The ionization energy of the plutonium atom is 6.03 eV. Osmium has an ionization energy of 8.44 eV. What is the ionization energy of silver? It is 7.58 eV. The measured ionization energy of technetium is 7.12 eV.